Calculated properties

| Crystal | Space group | System | Method | Remark | Result | lab value |
|---|---|---|---|---|---|---|
| YAgTe$_{2}$ | P-42$_{1}$m | - | DD-r2SCANH | - | calculated bandgap 1.65 eV | - |
| Y3AgAu2In3 | P-62m | - | r2SCAN meta-GGA | - | volume per atom 22.9 A^3/atom | - |
| Ti$_{4}$NbC$_{4}$ | I4/m | - | r2SCAN meta-GGA | - | mean force-constant self-term for Ti 271 N/m; mean force-constant self-term for Nb 235 N/m; mean force-constant self-term for C 245 N/m | - |
| C$_{5}$H$_{2}$N$_{2}$O$_{6}$U | C2/c | - | r2SCAN+rVV10 | - | volume per atom 11.9 A^3/atom | volume 12.28 Å³/atom (298 K, diffraction) |
| SiAs$_{4}$Se$_{8}$ | F-43m | - | HSE06+SOC | - | undoped electrical conductivity over relaxation time at 600 K 0.00090 ×10¹⁸ per Ω m s; undoped electrical conductivity over relaxation time at 900 K 0.039 ×10¹⁸ per Ω m s | - |
| Co$_{3}$Au$_{3}$Sn$_{2}$ | Pm | uniaxially strained by -1% along [010] | r2SCAN meta-GGA | - | DOS near E$_{F}$ (about ±0.4 eV) 0.563 states/eV per atom; largest on-site spin moment 1.701 μ_B | - |
| K$_{3}$ZrSe$_{3}$ | C2/m | - | r2SCAN+rVV10 shifted to the HSE06 gap | - | calculated excess of the optical onset over the energy gap 0.34 eV; direct absorption onset at α = 10 μm⁻¹ 3.35 eV; absorption coefficient at 589 nm from direct transitions 4.0 per μm; limiting efficiency of a 0.5-micrometre-thick solar cell based on the direct absorption spectrum 23.1 % | - |
| vertical ZrSeS/PdSe$_{2}$ heterostructure of monolayers | - | - | r2SCAN+rVV10 with HSE06 band edges | this method failed a lab check: barrier for holes | valence-band edge of PdSe$_{2}$ above that of ZrSeS 0.204 eV | - |
| CaAg10Al2 | Fmmm | - | r2SCAN meta-GGA | - | L* value 91; a* -1; b* 4; CIELAB chroma 4 | - |
| Al$_{4}$Se$_{3}$S$_{3}$ | Cm | uniaxially strained by -0.5% along [001] | evGW0@PBEsol | - | calculated lowest direct band-gap energy E$_{dir}$ 2.642 eV | - |
| RuPt$_{2}$Al$_{4}$ | C2/m | - | GGA-PBEsol | - | total magnetic moment per atom 0.04 μB per atom | - |
| hexagonal WO$_{3}$ | P6/mmm | - | r2SCAN meta-GGA | - | formation energy from the elements -2.27 eV atom⁻¹ | WO3 (P21/c): formation enthalpy -200 kcal/mol |
| As2Te2S | R-3m | - | r2SCAN+rVV10 | - | main component V$_{zz}$ of the EFG tensor at As 0.53 ×10²¹ V/m²; EFG asymmetry parameter η at the As site 0.00; As quadrupolar coupling magnitude 3.97 MHz; As NQR frequency ν$_{NQR}$ (highest line) 1.99 MHz; main component V$_{zz}$ of the EFG tensor at Te -7.08 ×10²¹ V/m²; EFG asymmetry parameter η at the Te site 0.00 | - |
| MgSe2O5 | Pbcn | interstitial Li | r2SCAN with HSE06 band edges | further charges may be stable | FWHM at room temperature of the luminescence from hole capture by a centre of charge 0 0.77 eV | - |
| K$_{2}$Ce(PO$_{4}$)$_{2}$ | I4$_{1}$/amd | - | r2SCAN meta-GGA | - | formation energy from the elements -2.79 eV atom⁻¹ | - |
| BeHfO$_{3}$ | Pnma | - | r2SCAN meta-GGA | - | bulk modulus B 200 GPa | - |
| Mo$_{3}$Ir | Pm-3n | uniaxially strained by -2% along [111] | r2SCAN meta-GGA | - | DOS near E$_{F}$ (about ±0.2 eV) 1.038 states/eV per atom; strain energy 5.256 meV atom⁻¹; σ (uniaxial, tension positive) -5.442 GPa | - |
| PbS | Pnma | - | HSE06+SOC | - | intrinsic σ/τ along the a axis at 900 K 0.0025 ×10¹⁸ per Ω m s; undoped electrical conductivity over relaxation time along the b axis at 600 K 2.4e-05 ×10¹⁸ per Ω m s; undoped electrical conductivity over relaxation time along the b axis at 900 K 0.0035 ×10¹⁸ per Ω m s; undoped electrical conductivity over relaxation time along the c axis at 600 K 2.1e-05 ×10¹⁸ per Ω m s; undoped electrical conductivity over relaxation time along the c axis at 900 K 0.0030 ×10¹⁸ per Ω m s | - |
| Hf$_{3}$ZrO$_{8}$ | P-1 | niobium on the hafnium site, Wyckoff 2i, at 0.22 0.21 0.98 in direct coordinates | r2SCAN with HSE06 band edges | further charges may be stable | E(0/-) - E$_{VBM}$ 4.25 eV | - |
| CuCdAlS$_{3}$ | Cm | holes | r2SCAN+SOC | The undoped crystal's own electrons and holes change the coefficient by 10 μV/K or more up to 10¹⁸ per cm³ at 900 K, and the second set's often at heavier doping and lower temperature too. Those values hang on the gap, and on giving electrons and holes the same relaxation time. r2SCAN usually makes a gap too narrow. HSE06 gives these bands a gap of 1.93 eV | absolute Seebeck coefficient S(T = 600 K) at doping level N = 1e+18 cm⁻³ 678 μV K⁻¹; absolute Seebeck coefficient S(T = 600 K) at doping level N = 1e+19 cm⁻³ 480 μV K⁻¹; absolute Seebeck coefficient S(T = 600 K) at doping level N = 1e+20 cm⁻³ 282 μV K⁻¹; absolute Seebeck coefficient S(T = 600 K) at doping level N = 1e+21 cm⁻³ 95 μV K⁻¹ | - |
| Y2Zn2Al | Cmmm | - | r2SCAN meta-GGA | metallic, and in good metals electrons carry most of the heat | bulk-to-shear modulus ratio 1.78; P-wave velocity V$_{P}$ 4.83 km/s; v$_{t}$ 2.74 km/s; mean sound speed 3.05 km/s; Debye temperature θ$_{D}$ 327 K; κ$_{ph}$,min 0.75 W m-1 K-1 | - |
| K$_{2}$NaNpF$_{6}$ | P2$_{1}$/c | - | r2SCAN+U | - | main component V$_{zz}$ of the EFG tensor at K -1.41 ×10²¹ V/m²; EFG asymmetry parameter η at the K site 0.39; K quadrupolar coupling magnitude 2.06 MHz; K NQR frequency ν$_{NQR}$ (highest line) 1.06 MHz; main component V$_{zz}$ of the EFG tensor at Na 0.158 ×10²¹ V/m²; EFG asymmetry parameter η at the Na site 0.76 | - |
| Cd2BiAsO6 | Cmc21 | neutral O vacancy (site 2 of 4), 40-atom cell | GW (G0W0 from r2SCAN) | - | calculated widest DOS gap near the Fermi level E$_{F}$ 3.554 eV; calculated energy gap between occupied and unoccupied states 3.554 eV | - |
| C4H14N2O7S2Zn | P-1 | - | r2SCAN+rVV10 | - | formation energy from the elements -0.68 eV atom⁻¹ | - |
| Mn2Co3Al | Cmmm | - | r2SCAN meta-GGA | - | formation energy from the elements -0.27 eV atom⁻¹ | - |
| ScVO$_{4}$ | Cmcm | free carriers (electrons) | r2SCAN+SOC | - | peak τ-scaled power factor σS²/τ at room temperature under the constraint abs(S) ≥ 100 μV K⁻¹ 5.1 ×10¹⁰ W/(m K² s) | - |
| Ti$_{3}$FeRh$_{2}$ | P4/mmm | - | r2SCAN+rVV10 | - | DOS near E$_{F}$ (about ±0.4 eV) 0.806 states/eV per atom | - |
| ScPt$_{4}$Al | I4/mmm | - | r2SCAN meta-GGA | - | formation energy from the elements -1.14 eV atom⁻¹ | - |
| WMo$_{2}$Si$_{6}$(010) surface | Fmmm | film thickness 7.8 Å | rev-vdW-DF2 | - | work function 4.63 eV | - |
| PdSbF$_{6}$ | Fm-3m | - | r2SCAN meta-GGA | - | size of the spin moment per palladium atom with spin-orbit interaction included 1.03 μ_B; net spin moment μ$_{S}$ from a spin-orbit calculation 1.01 μB per formula unit | - |
| La3Tl3S3TeSe2 | Cm | +5.4% shear strain between [100] and [010] | HSE06 hybrid DFT | - | calculated bandgap 2.39 eV | - |
| Rb$_{3}$Cr$_{2}$PuSe$_{6}$ | C2/m | - | r2SCAN+rVV10 | - | effective mass of electrons at an angle of 4° to the crystallographic a axis 0.82 mₑ; conduction-band effective mass at 4° from the normal to the (001) plane 4.4 mₑ; electron m* (∥ b) 4.6 mₑ | - |